{"formula": "Hf2RhAl3", "sg": "P63/mmc", "xc": "r²SCAN", "bulk elastic modulus [GPa]": 150}
{"formula": "tetragonal AgCu₂PS₄", "sg": "#121", "xc": "MACE-MPA-0 (machine-learned potential)", "bulk elastic modulus [GPa]": 60}
{"formula": "rock-salt SrSe", "sg": "Fm-3m", "xc": "LAK", "bulk elastic modulus [GPa]": 47, "lab value": "bulk modulus 45 GPa (powder, high-pressure X-ray diffraction)"}
{"formula": "tetragonal Hf₅Ti₁₂Pd₆Cu₂", "sg": "#139", "xc": "GGA-PBEsol", "bulk elastic modulus [GPa]": 145}
{"formula": "orthorhombic SiGe₂", "sg": "#20", "xc": "GGA-PBEsol", "bulk elastic modulus [GPa]": 66}
{"formula": "ScRhAu2", "sg": "I4/mmm", "xc": "r²SCAN", "bulk elastic modulus [GPa]": 164}
{"formula": "V2MnNi9", "sg": "P4/mmm", "xc": "r²SCAN", "bulk elastic modulus [GPa]": 218}
{"formula": "La4As2SeS", "sg": "Imma", "xc": "r2SCAN+rVV10", "bulk elastic modulus [GPa]": 76}
{"formula": "rhombohedral silver tantalate", "sg": "#167", "xc": "r²SCAN", "bulk elastic modulus [GPa]": 194}
{"formula": "monoclinic Ba₂ZnF₆", "sg": "#14", "xc": "r²SCAN", "bulk elastic modulus [GPa]": 38}
{"formula": "orthorhombic FeGa₂N₃", "sg": "#31", "xc": "r²SCAN", "bulk elastic modulus [GPa]": 188}
{"formula": "cubic GdCu", "sg": "#221", "xc": "r²SCAN", "bulk elastic modulus [GPa]": 71}
{"formula": "rhombohedral ordered CdS₀.₂Se₀.₄Te₀.₄", "sg": "#160", "xc": "GGA-PBEsol", "bulk elastic modulus [GPa]": 66}
{"formula": "orthorhombic MoRhIr₂", "sg": "#40", "xc": "r²SCAN", "bulk elastic modulus [GPa]": 343}
{"formula": "orthorhombic Zn₂BeO₃", "sg": "#36", "xc": "r2SCAN+rVV10", "bulk elastic modulus [GPa]": 175}
{"formula": "rhombohedral Zr₃WSe₈", "sg": "#166", "xc": "rVV10", "bulk elastic modulus [GPa]": 37}